- chalcopyrite MgSiN$_2$, +4.5% [110] uniaxial strain: GGA-PBEsol lowest optical phonon at the zone centre (negative if imaginary) 261.4 cm⁻¹, mean lattice thermal conductivity at 300 K 44.30 W/(m K), lattice thermal conductivity across the c axis at 300 K 47.81 W/(m K), lattice thermal conductivity along the c axis at 300 K 37.27 W/(m K), mean lattice thermal conductivity at 300 K with a single isotope of each element 46.33 W/(m K) [expt.: unstrained MgSiN2 (Pna21): thermal conductivity = 23 W/(m K) (polycrystal, 300 K), thermal conductivity = 23 W/(m K) (ceramic, 300 K), thermal conductivity = 21.9 W/(m K) (ceramic)]
- rhombohedral ordered Mg$_{0.8}$Hg$_{0.2}$Te in R3m: r²SCAN lowest optical phonon at the zone centre (negative if imaginary) 19.65 cm⁻¹
- Zn2SiO4-III in Pnma: HSE lowest optical phonon at the zone centre (negative if imaginary) 70.13 cm⁻¹
- cubic InFe$_2$Nb in Fm-3m, (110) plane strained biaxially by +2%, remaining dimensions unchanged: MACE-MPA-0 (machine-learned potential) lowest optical phonon at the zone centre (negative if imaginary) 144.6 cm⁻¹